First-principles data

Task: estimate the the study of a defect (r2SCAN+rVV10, against HSE06's band edges) result for P on the S site in Al2SeS2 (space group I41md).
Answer: defect's formation energy in mid-gap, under the growth that favours it 1.15 eV

Task: estimate the r2SCAN result for Zn3PtPdNa (space group P6/mmm).
Answer: bulk modulus 90 GPa

In the lab, CuBr (P63mc) shows a volume of 23.77 Å³/atom (diffraction).
Task: estimate the PET-OMAD-S (machine-learned potential) result for CuBr (space group P63mc).
Answer: volume 21.8 Å³ per atom

Task: estimate the PBEsol result for RhRu2 (space group P-3m1).
Answer: elastic constant C13 148.4 GPa, elastic constant C33 664.3 GPa, elastic constant C44 176.6 GPa, Drude plasma energy (mean over directions) 8.813 eV, Drude plasma energy (in the basal plane) 9.607 eV and Drude plasma energy (along c) 6.957 eV